Simulation summary

Crystal	Space group	System	measured	Functional	Result
SrCa2P2	P-3m1	-	-	r²SCAN+rVV10 shifted to the HSE06 gap	RI at 589 nm (polarization ⊥ c) 2.72; c-axis refractive index at 589 nm 2.77
FeLiP	P4/nmm	-	-	PBEsol	theoretical energy band gap 0.00 eV
SnPuRbSe₃	P2₁/m	-	-	r²SCAN+rVV10	abs(m_spin) on Pu (SOC) 4.62 μB; spin contribution to the total magnetic moment with SOC 4.85 μB per formula unit
Ag₃K₃As₂	R-3m	-	-	r²SCAN + spin-orbit coupling	intrinsic S at T = 600 K (DOS scattering model) -931 μV/K; intrinsic S at T = 900 K (DOS scattering model) -663 μV/K
WTiO₄	C2/m	-	-	r²SCAN+rVV10	elastic shear modulus 115 GPa; E 298 GPa
F-43m ZnTe(111)B on P-3m1 Ge2Sb2Te5(0001)	-	-	-	r²SCAN+rVV10	work of separation 0.37 J/m^2; shortest interfacial contact distance 2.69 Å; dipole-induced potential shift at the interface 1.34 eV
Be₄CdTe₅	I-4m2	-	-	the study of doping limits (r²SCAN+rVV10, against HSE06's band edges)	depth of the n-type pinning level below the bottom of the conduction band 1.00 eV; p-type doping limit above the VBM -0.83 eV
Fe₂Nb₄Ge	Cmmm	double counting: fixed, bands: r2scan, kelvin: 600	-	r²SCAN+DMFT at 600 K with a fixed double counting, paramagnetic	PM-state E_gap (DMFT) 0.0 eV; largest long-time local moment (z component, paramagnetic DMFT) 1.00 μB; maximum instantaneous local moment along a single axis (DMFT) 1.99 μB
Rh₆SmGe₄	P-6m2	-	-	r2SCAN	bulk modulus B 196 GPa
Nb₅Ba₆S₁₇	P1	-	-	r²SCAN+rVV10	elastic stiffness constant C44 20.5 GPa; elastic stiffness constant C55 20.3 GPa; elastic stiffness constant C66 25.8 GPa; elastic stiffness constant C14 7.0 GPa; elastic stiffness constant C15 0.1 GPa; elastic stiffness constant C16 2.7 GPa
Cu9In2Ge	I4/mmm	I4/mmm order with 67% unlike pairs	-	PET-OMat-S (machine-learned potential)	transverse sound velocity vt of the polycrystalline aggregate 1.873 km s⁻¹; Debye temperature derived from elastic moduli 262.2 K
MgF₂(110)/Mg₂Si(110) heterointerface	-	-	-	r²SCAN+rVV10 with HSE06 band edges	valence-band offset (MgF₂ minus Mg₂Si) -7.17 eV; conduction-band offset (MgF₂ minus Mg₂Si) 1.92 eV
Al₂GaN₂As	P3m1	neutral nitrogen antisite on the arsenic site (N(As)) (site 2 of 2), supercell size: 48 atoms	-	HSE06	electronic density of states near the Fermi level (within about 0.4 eV) 0.054 states/eV per atom
Cu₃Y	Pmmn	-	-	r2SCAN	interband contribution to ε2 at 0.5 eV 74; interband contribution to ε2 at 0.75 eV 66; interband contribution to ε2 at 1 eV 42; interband contribution to ε2 at 1.25 eV 29; interband contribution to ε2 at 1.5 eV 21; interband contribution to ε2 at 2 eV 10
AlGaLa	P-6m2	-	-	r2SCAN	magnitude of the Ga quadrupole coupling constant 6.30 MHz; highest ν_NQR(Ga) 3.15 MHz; Vzz(Al) 0.32 ×10²¹ V/m²; ηQ(Al) 0.00; magnitude of the Al quadrupole coupling constant 1.13 MHz; highest ν_NQR(Al) 0.339 MHz
MnMg₆Se₈	Fm-3m	-	-	r2SCAN	electron band mass 0.66 m_e
BiAg₂KCl₆	R3	-	-	r²SCAN+rVV10	ΔHf -1.22 eV per atom
cubic spinel In₂ZnS₄	-	-	band gap = 2.0 eV (powder, UV-vis absorption edge)	HSE06	theoretical energy band gap 2.39 eV
GaIn₇Se₄S₄	P3m1	-	-	r²SCAN+D3(BJ)	ΔHf -0.69 eV per atom
Ti3TaN	Pm-3m	-	-	r2SCAN	3d orbital population per Ti atom (occupied states) 2.8; centroid of the occupied Ti 3d PDOS (EF = 0) -1.76 eV; 5d orbital population per Ta atom (occupied states) 4.1; centroid of the occupied Ta 5d PDOS (EF = 0) -1.33 eV; 2p orbital population per N atom (occupied states) 4.2; centroid of the occupied N 2p PDOS (EF = 0) -4.99 eV
Ca3Se2S	Immm	-	-	HSE06	theoretical direct band gap 3.73 eV; theoretical band gap in the presence of spin-orbit coupling 2.94 eV
ZrMg₆O₈	Fm-3m	at a temperature of 300 K	-	r2SCAN	ω at 50% κph accumulation 98 cm⁻¹; ω at 90% κph accumulation 236 cm⁻¹
Zn₆CuPt₅	Cmmm	-	-	r2SCAN	real part of the dielectric function at 633 nm -7.5; ε2 at 633 nm 12
Ba2Zn2Bi2O	P63/mmc	-	-	r²SCAN+rVV10	elastic shear modulus 30.3 GPa; E 75.0 GPa; Poisson's coefficient ν 0.24; mass per unit volume 7.29 g/cm^3; inverse volume compressibility 46.9 GPa; A^U 0.16
CaPdAu	Imma	-	-	r2SCAN	width of the hyperbolic region 0.00 eV; absorptive part ε2 of the interband dielectric function averaged from 800 to 2500 nm 40
HfZn₂O₄	C2/m	biaxially strained by +0.5% in the (010) plane	-	MACE-MPA-0+D3(BJ) (machine-learned potential)	mean atomic volume 12.8 Å^3/atom
NbMnSr₂O₆	I4/m	-	-	r²SCAN+U	Mn–O nearest-neighbor distance 1.92 Å; Nb–O nearest-neighbor distance 1.97 Å; Sr–O nearest-neighbor distance 2.65 Å
La5Co19	R-3m	-	-	r2SCAN	NN Co–Co separation 2.34 Å; La–Co nearest-neighbor distance 2.98 Å
Al₁₂Bi₂Ba₆O₂₇	R3	-	-	r2SCAN	avg. Bader vol. (Ba) 24.8 Å3; avg. Bader vol. (Bi) 21.4 Å3; avg. Bader vol. (Al) 3.5 Å3; avg. Bader vol. (O) 17.6 Å3
Heusler AlVFe₂	-	(111) slab, V-terminated, with Fe beneath and, on the other side, Fe-terminated, with Al beneath	-	r2SCAN	mean specific surface energy 3.86 J/m^2; average isotropic surface stress (positive = tensile) 0.9 N/m
Cu₂CaBS₄	I-42m	-	-	r2SCAN	Vzz(S) -9.52 ×10²¹ V/m²; ηQ(S) 0.43; magnitude of the S quadrupole coupling constant 16.0 MHz; highest ν_NQR(S) 8.24 MHz
In₂AgAsSe₂	I-4m2	(001) slab	-	r²SCAN+rVV10	γ_surf 0.32 J/m^2